First-principles data

Crystal & Space group & System & Functional & Remark & Result & lab value \\
\hline
AgZr$_2$Se$_4$ & I4$_1$/amd & substitutional titanium on the zirconium site (TiZr), 1 in 8 & HSE & - & D(E) averaged from about 0.4 eV below to about 0.4 eV above E$_F$ 0.300 states/eV per atom; DOS spin polarization near E$_F$ 6.52 %; net spin magnetisation per cell 2.308 μB; largest local spin magnetic moment μ$_{spin}$ 1.377 μB & - \\
ZrTa$_4$ & I4/m & - & r²SCAN & - & D(E) averaged from about 0.2 eV below to about 0.2 eV above E$_F$ 1.319 states/eV per atom & - \\
AlFeCoSe$_4$ & P4$_1$22 & - & r²SCAN shifted to the HSE06 gap & - & index of refraction at 589 nm for light polarized perpendicular to the c-axis 3.47; n (E ∥ c, λ = 589 nm) 3.63 & - \\
Sn$_2$Ir$_2$Sc & Pmmn & - & r²SCAN & - & electronic DOS at the Fermi energy 0.27 per eV per atom & - \\
InCdSbTe & R3m & substitutional nitrogen on the tellurium site (NTe) & HSE & - & (0/1−) charge transition level above the VBM 0.03 eV; (0/1−) charge transition level below the CBM 0.78 eV & - \\
MnB4 & Pnnm & - & r²SCAN & - & modulus of rigidity 263 GPa; Young's modulus 601 GPa; Poisson's ratio 0.14; mass density 4.53 g/cc; bulk modulus (K) 273 GPa; Ranganathan–Ostoja-Starzewski anisotropy index 0.24 & MnB4 (monoclinic): density = 4.45 g/cm³ (theoretical density from lattice); MnB4 (monoclinic, Peierls-distorted, P21/c): bulk modulus = 254 GPa (synchrotron powder X-ray diffraction in diamond anvil cell) \\
Sn$_3$Rh$_2$CoMg$_3$ & P$\bar{6}$2m & - & r²SCAN & - & Co quadrupolar coupling constant C$_Q$ (absolute value) 88.5 MHz; highest nuclear quadrupole resonance frequency of cobalt 19.0 MHz; principal EFG component V$_{zz}$ at the Rh site 1.25 ×10²¹ V/m²; η$_Q$(Rh) 0.00; principal EFG component V$_{zz}$ at the Sn site 11.9 ×10²¹ V/m²; η$_Q$(Sn) 0.66 & - \\
cubic Sc$_2$O$_3$ & - & nitrogen–vacancy defect pair (NO–VO) & HSE & N_O–v_O(+6) may not be converged & metastable (6+/5+) charge transition level above the VBM 1.06 eV; metastable (6+/5+) charge transition level below the CBM 4.64 eV & - \\
AmBrCl & Pnma & - & r²SCAN+rVV10 & - & formation energy per atom -2.38 eV/atom & - \\
Pt$_2$Rh$_9$Co & P4/mmm & - & r²SCAN & - & Bader volume averaged over Co sites 10.1 Å3; Bader volume averaged over Rh sites 13.8 Å3; Bader volume averaged over Pt sites 15.7 Å3 & - \\
Sr2Au3Sb & Fmmm & (111) surface & r²SCAN & - & hydrogen adsorption energy calculated with the r²SCAN functional -0.069 eV; *CO adsorption energy ΔE from r2SCAN -0.45 eV; r²SCAN adsorption energy difference ΔE_H − ΔE_CO 0.38 eV & - \\
NiCo$_3$Ge$_4$ & Pm & - & r²SCAN & - & mean atomic volume 13.1 Å³/atom & - \\
P4$_2$/mnm Ti$_2$N(110) covered by Fm$\bar{3}$m Al(111), lattice match 3 & - & - & r²SCAN+rVV10 & - & ideal work of separation 3.36 J/m²; shortest interatomic distance across the interface 2.61 Å; contact potential V$_c$ 0.757 eV & - \\
VRu$_2$AlSr$_2$O$_{10}$ & C2 & - & r²SCAN & - & modulus of rigidity 36 GPa; Young's modulus 97 GPa & - \\
M-TaYO$_4$ & - & - & r²SCAN & - & mass-specific heat capacity at 300 K 0.344 J/g·K & - \\
Y$_2$SSe$_2$ & R$\bar{3}$m & on the lattice of Bi2SSe2 & DFT-LDA & without LO-TO splitting & highest phonon wavenumber at q = 0 (without LO–TO splitting) 256 1/cm & - \\
Ba2LaZn & P4mm & - & r²SCAN & - & mass density 4.59 g/cc & - \\
SnNiNb & F$\bar{4}$3m & - & MACE-MPA-0 (machine-learned potential) & - & VRH shear modulus G 78.09 GPa; modulus of elasticity (Hill average) 202.8 GPa; elastic modulus C$_{11}$ 270.0 GPa; elastic modulus C$_{12}$ 116.5 GPa; elastic modulus C$_{44}$ 78.99 GPa; Poisson's ratio ν$_H$ in the Hill approximation 0.298 & - \\
HgRbI$_3$ & P2$_1$/c & neutral iodine monovacancy (VI) & r²SCAN+rVV10 & - & vacancy-induced change in total magnetic moment 1 μB & - \\
O-terminated PtCoO$_2$(01$\bar{1}$1) with a RuAl(110) overlayer & - & - & r²SCAN+rVV10 & this method failed its lab check & ideal work of separation 3.03 J/m²; work of adhesion (capped at twice the metal surface energy) 3.03 J/m²; contact angle 83 deg & - \\
ZrFeTe & F$\bar{4}$3m & electron transport & r²SCAN with spin–orbit coupling & The undoped crystal's own electrons and holes change the coefficient by 10 μV/K or more up to 10¹⁸ per cm³ at 900 K, and the second set's often at heavier doping and lower temperature too. Those values hang on the gap, and on giving electrons and holes the same relaxation time. r2SCAN usually makes a gap too narrow. HSE06 gives these bands a gap of 1.77 eV & Seebeck coefficient (1e+18 cm⁻³ doping, 900 K) -687 μV K⁻¹; Seebeck coefficient (1e+19 cm⁻³ doping, 900 K) -676 μV K⁻¹; Seebeck coefficient (1e+20 cm⁻³ doping, 900 K) -480 μV K⁻¹; Seebeck coefficient (1e+21 cm⁻³ doping, 900 K) -284 μV K⁻¹ & - \\
Ag$_3$Pd$_2$Sr & P6/mmm & - & r²SCAN & - & modulus of rigidity 37.2 GPa; Young's modulus 98.1 GPa; Poisson's ratio 0.32; mass density 8.56 g/cc; bulk modulus (K) 88.5 GPa; Ranganathan–Ostoja-Starzewski anisotropy index 0.11 & - \\
RhBiSe & P2$_1$3 & - & r²SCAN & signs depend on the cell's orientation & electronic EO coefficient r$_{41}$^el 1.18 pm/V & - \\
CuZrF6·4H2O & P21/c & - & r²SCAN+rVV10 & - & net magnetization 0.05 μB per atom & - \\
ZnMn$_2$C & R$\bar{3}$m & - & mBEEF & - & D(E) averaged from about 0.2 eV below to about 0.2 eV above E$_F$ 0.468 states/eV per atom; average Fermi velocity 3.443 10⁵ m/s; DOS spin polarization near E$_F$ -35.04 %; largest local spin magnetic moment μ$_{spin}$ 2.775 μB & - \\
Na$_2$SnGe$_2$O$_8$H$_2$ & P$\bar{1}$ & hole-type charge carriers & r²SCAN with spin–orbit coupling & The holes are so heavy that they may hop rather than move in bands, which the calculation assumes & Seebeck coefficient (1e+18 cm⁻³ doping, 900 K) 819 μV K⁻¹; Seebeck coefficient (1e+19 cm⁻³ doping, 900 K) 621 μV K⁻¹; Seebeck coefficient (1e+20 cm⁻³ doping, 900 K) 422 μV K⁻¹; Seebeck coefficient (1e+21 cm⁻³ doping, 900 K) 226 μV K⁻¹ & - \\
Ni$_2$CoO$_5$B & Pbam & - & HSE & - & high-frequency relative permittivity 4.75; refractive index n 2.18; birefringence 0.141; sub-gap reflectivity R 0.138; α$_{el}$ 10.7 Å³ per formula unit & - \\
Pb$_2$Cu$_3$O$_{14}$N$_2$Se$_2$ & Cmc2$_1$ & - & r²SCAN+rVV10 & - & electron effective mass along the b axis 1.1 m_0; a-axis electron effective mass 3.1 m_0 & - \\
CuSbF$_7$ & Imma & - & r²SCAN+U & - & d$_{NN}$(Cu–F) 1.85 Å; d$_{NN}$(Sb–F) 1.86 Å & - \\
C$_6$H$_{14}$N$_2$O$_{10}$ & P$\bar{1}$ & - & r²SCAN+rVV10 & - & m$_e$* 6.00 m_0 & - \\
GdZnSbO & P4/nmm & - & r²SCAN & - & ratio of bulk modulus to shear modulus 2.33; longitudinal wave velocity 3.87 km s⁻¹; S-wave velocity V$_S$ 2.02 km s⁻¹; average sound velocity 2.26 km s⁻¹; Debye temperature θ$_D$ 249 K; theoretical minimum κ$_L$ 0.60 W/(m K) & - \\
Be$_4$O$_7$Se & P1 & - & r²SCAN & - & κ-weighted median phonon MFP (r2SCAN, BTE, 300 K) 10.9 nm; r2SCAN-BTE orientationally averaged lattice thermal conductivity at 300 K in the isotopically pure limit 6.18 W/(m K); r2SCAN BTE 4ph share of heat-carrying phonon scattering at T = 300 K 18.9 % & - \\